Simulation summary

Task: estimate the PET-MAD-S 1.6 (machine-learned potential) result for Al1 In1 Se4 Sr1 in P4/nbm, No. 125.
Answer: average volume per atom 28.9 Å^3/atom

Task: estimate the CHGNet 0.3.0 (machine-learned potential) result for O4 Ti1 V1 in C2/m, No. 12.
Answer: average volume per atom 12.2 Å^3/atom

Task: estimate the DFT-PBEsol result for Fe1 Ni1 Rh2 Zr8 in P42₁2, No. 90.
Answer: average volume per atom 18.5 Å^3/atom

Q: What does DFT-PBEsol give for Ba2Ca2MnCoN4 in Cm?
A: The average volume per atom is 18.7 Å^3/atom.

Q: What does DFT-r2SCAN give for Cs1 O3 Rb1 Se1 in P3̄m1, No. 164?
A: The average volume per atom is 22.7 Å^3/atom.

Task: estimate the PET-OMAD-S (machine-learned potential) result for Al2 Cu2 Ir1 Pt1 in Fmm2, No. 42.
Answer: average volume per atom 14.1 Å^3/atom

Q: What does DFT-r2SCAN give for As3 Mo1 Nb1 in C2/m, No. 12 (-2.4% biaxial strain parallel to (100))?
A: The average volume per atom is 17.8 Å^3/atom.

Task: estimate the DFT-PBEsol result for ordered Ga₀.₂Al₀.₈N in I4̄, No. 82.
Answer: average volume per atom 10.7 Å^3/atom

Q: What does DFT-r2SCAN give for MnFeCo2P2 in Pmc21?
A: The average volume per atom is 11.1 Å^3/atom.

Task: estimate the DFT-r2SCAN result for Cu1 Ni2 Pd9 in P4/mmm, No. 123.
Answer: average volume per atom 14.1 Å^3/atom

Task: estimate the DFT-PBEsol result for Ag1 Cd2 Zr1 in P4/mmm, No. 123.
Answer: average volume per atom 19.8 Å^3/atom

Task: estimate the PET-MAD-S 1.6 (machine-learned potential) result for ordered Sn₀.₂Ge₀.₈S in Immm, No. 71.
Answer: average volume per atom 20.9 Å^3/atom

Task: estimate the DFT-r2SCAN result for N1 Nb1 Ti1 in P4/nmm, No. 129.
Answer: average volume per atom 13.0 Å^3/atom

Task: estimate the r2SCAN+U result for MnSiF6 in R-3.
Answer: average volume per atom 11.9 Å^3/atom

Task: estimate the DFT-r2SCAN result for rock-salt RbF in Fm-3m.
Answer: average volume per atom 22.4 Å^3/atom
Experimentally, it has a volume of 22.43 Å³/atom (diffraction).

Q: What does DFT-HSE06 give for TaHf7N4 in P3m1 (-0.8% biaxial strain in the (0001) plane)?
A: The average volume per atom is 15.0 Å^3/atom.